DFT results

Ba4SrCaN2Bi2 (Cmmm, orthorhombic)
functional: r²SCAN
cell volume per atom: 32 Å^3/atom

Mg4HfN4 (Pnnm, orthorhombic)
functional: r2SCAN+rVV10
cell volume per atom: 13 Å^3/atom

ZrTa5 (P2/m, monoclinic)
functional: r²SCAN
cell volume per atom: 19 Å^3/atom

YIrAs (I41md, tetragonal)
functional: PET-MAD-S 1.6 (machine-learned potential)
cell volume per atom: 20 Å^3/atom

Rb3ZnNi2F9 (P-3m1, trigonal)
functional: r2SCAN+U
cell volume per atom: 14 Å^3/atom

BaSr3Ca2O6 (C2/m, monoclinic)
functional: GGA-PBEsol
cell volume per atom: 16 Å^3/atom

CrNbF6 (P4/mmm, tetragonal), in the ferromagnetic phase
functional: GGA-PBEsol
cell volume per atom: 16 Å^3/atom
observed: CrNbF6 (I4/mmm): volume 16.22 Å³/atom (293 K, diffraction)

α-alumina
functional: r2SCAN, at 300 K with vibrations
cell volume per atom: 9 Å^3/atom
observed: volume 8.53 Å³/atom (diffraction)

Sr2Mg(OH)6 (P21/c)
functional: r²SCAN
cell volume per atom: 10 Å^3/atom

Rb2LiVSe4 (Fddd, orthorhombic)
functional: r2SCAN+rVV10
cell volume per atom: 30 Å^3/atom

CaRhSn2 (P21/m, monoclinic)
functional: r²SCAN
cell volume per atom: 22 Å^3/atom

ZrMn2 (P63/mmc, hexagonal)
functional: r²SCAN
cell volume per atom: 17 Å^3/atom

Cd5OTe4 (I-4m2, tetragonal)
functional: GGA-PBEsol
cell volume per atom: 29 Å^3/atom

CsLaMgTe3 (Cmcm)
functional: r²SCAN
cell volume per atom: 41 Å^3/atom

Mg4Zn3O7 (R-3m, rhombohedral), -2% equibiaxial strain in (0001)
functional: GGA-PBEsol
cell volume per atom: 9 Å^3/atom

rock salt yttrium monosulfide
functional: r²SCAN
cell volume per atom: 21 Å^3/atom
observed: volume 20.65 Å³/atom (diffraction)

Mg2AlGe2P5 (P21, monoclinic)
functional: r²SCAN
cell volume per atom: 22 Å^3/atom

Cu2CdSiS3Se (Cm, monoclinic)
functional: DFT-LDA
cell volume per atom: 19 Å^3/atom

LaSb3O9 (Cmcm, orthorhombic)
functional: r²SCAN
cell volume per atom: 13 Å^3/atom
observed: LaSb3O9 (P21/m): volume 13.25 Å³/atom (293 K, diffraction)

Ba3Pd2In (P21/c, monoclinic)
functional: r²SCAN
cell volume per atom: 35 Å^3/atom

Na2AgBr3 (Immm, orthorhombic)
functional: SevenNet-l3i5+D3(BJ) (machine-learned potential)
cell volume per atom: 25 Å^3/atom

InBi2Te4 (R3m), R3m order with 30% unlike pairs
functional: r2SCAN+D3(BJ)
cell volume per atom: 33 Å^3/atom

Sn3Si5C6Ge2 (P3m1, trigonal)
functional: rev-vdW-DF2
cell volume per atom: 15 Å^3/atom

CoSn (R-3m, rhombohedral)
functional: r²SCAN
cell volume per atom: 20 Å^3/atom

Mn2Os3Si (P-62m, hexagonal)
functional: r²SCAN
cell volume per atom: 14 Å^3/atom

Ru2Cu (I4/mmm)
functional: vdW-DF-C09
cell volume per atom: 13 Å^3/atom

ScRuAl3 (Pm-3m, cubic)
functional: r²SCAN
cell volume per atom: 16 Å^3/atom

CdHg3MgSe5 (Imm2, orthorhombic)
functional: r²SCAN
cell volume per atom: 29 Å^3/atom

WRu3CoSi5 (P4mm, tetragonal), +1.2% equibiaxial strain in (001)
functional: r2SCAN+rVV10
cell volume per atom: 12 Å^3/atom

SrMg6As2 (P4/mmm, tetragonal), under 3 GPa pressure
functional: PET-MAD-S 1.6 (machine-learned potential)
cell volume per atom: 22 Å^3/atom

TiGe15Te8Se8 (P1, triclinic)
functional: r²SCAN
cell volume per atom: 26 Å^3/atom

In7N2P4As (R3m, rhombohedral)
functional: PET-OMat-S (machine-learned potential)
cell volume per atom: 24 Å^3/atom